First-principles data

At the r²SCAN level, intermetallic Nb3InSn (P21/m) shows a volume of 19.4 Å³ per atom.
According to RPBE, Sr2Nb2O7 (Cmc21) has a volume of 14.8 Å³ per atom. Experiment gives it a volume of 13.58 Å³/atom (diffraction).
According to r²SCAN, magnesium mercury oxide (Mg2HgO3) (R-3m) has a volume of 11.8 Å³ per atom.
At the GGA-PBEsol level, CuLi (Pm-3m) shows a volume of 12.1 Å³ per atom.
At the r²SCAN level, γ-sodium hexafluorozirconate(IV) shows a volume of 13.2 Å³ per atom. Experimentally, it has a volume of 13.34 Å³/atom (diffraction).
According to SevenNet-0 (machine-learned potential), cadmium titanium oxide (Cd6TiO8) (Fm-3m) has a volume of 14.0 Å³ per atom.
At the r²SCAN level, magnesium cadmium zinc telluride (Mg2CdZnTe4) (Cm) shows a volume of 32.8 Å³ per atom.
At the PET-OMAD-S (machine-learned potential) level, Be2Hg3Se4Te (Imm2) shows a volume of 24.0 Å³ per atom.
At the PET-OMAD-S (machine-learned potential) level, hafnium germanide (Hf3Ge2) (P4/mbm) (at 10 GPa) shows a volume of 17.1 Å³ per atom.
According to HSE, copper metagermanate (Pmma) has a volume of 13.2 Å³ per atom. Experimentally, it has a volume of 11.98 Å³/atom (diffraction).
According to r²SCAN, scandium gallium arsenide (ScGa5As) (Pmm2) has a volume of 20.5 Å³ per atom.
At the PET-OMat-S+D3(BJ) (machine-learned potential) level, lead cadmium sulfide (PbCd3S4) (Pm) (under biaxial strain of +0.75% in the (001) plane) shows a volume of 26.7 Å³ per atom.
At the r²SCAN level, intermetallic Nb2RhIr3 (Cmmm) shows a volume of 15.2 Å³ per atom.
At the SevenNet-0 (machine-learned potential) level, beta1-potassium hexafluorouranate(IV) shows a volume of 16.1 Å³ per atom. Experiment gives K2UF6 (P-62m) a volume of 15.49 Å³/atom (diffraction).
According to DFT-LDA, 2H-indium monoarsenide (+2% [0001] uniaxial strain) has a volume of 28.1 Å³ per atom. Experimentally, unstrained InAs (F-43m) has a volume of 27.79 Å³/atom (diffraction).
At the GGA-PBEsol level, intermetallic CaLaNi6Cu4 (P6/mmm) shows a volume of 13.9 Å³ per atom.
At the r²SCAN level, ordered Ba0.5Ca0.5Si2 (P6/mmm) shows a volume of 22.6 Å³ per atom.
According to r²SCAN, rubidium sodium aluminum fluoride (RbNaAlF6) (P312) has a volume of 17.2 Å³ per atom.
According to r²SCAN, potassium iridium arsenide (KIr2As2) (I4/mmm) has a volume of 21.6 Å³ per atom.
At the r2SCAN+D3(BJ) level, FeB-type zirconium monogermanide shows a volume of 18.5 Å³ per atom.
At the PET-OMAD-S (machine-learned potential) level, intermetallic YZnAl (P63/mmc) shows a volume of 20.0 Å³ per atom.
At the r2SCAN+D3(BJ) level, BiSbS3 (Pmn21) shows a volume of 24.9 Å³ per atom.
According to r2SCAN+rVV10, C13H10N2O8 (P-1) has a volume of 9.2 Å³ per atom.
According to r2SCAN+rVV10, C11H17Br2N3Zn (P-1) has a volume of 10.0 Å³ per atom.
According to HSE, intermetallic Ag2Cu (I4/mcm) has a volume of 16.3 Å³ per atom.
At the GGA-PBEsol level, intermetallic SrMgCd2Zn2 (P-3m1) shows a volume of 22.6 Å³ per atom.
According to r²SCAN, HfZn2GeO6 (P42/mcm) has a volume of 11.4 Å³ per atom.
According to r²SCAN, Sn2Si4C3Ge3 (Pmm2) (under biaxial strain of -1% in the (010) plane) has a volume of 17.0 Å³ per atom.
At the WC level, ordered CaS0.5Se0.5 (R-3m) (under biaxial strain of +0.75% in the (0001) plane) shows a volume of 24.1 Å³ per atom.
At the r²SCAN level, actinium plutonium oxide (Ac6PuO12) (R-3) shows a volume of 18.2 Å³ per atom.
At the r²SCAN level, LaNdAl2O6 (Imm2) shows a volume of 10.8 Å³ per atom.
At the HSE level, Nb2Co2GaBi (I-42d) shows a volume of 16.6 Å³ per atom.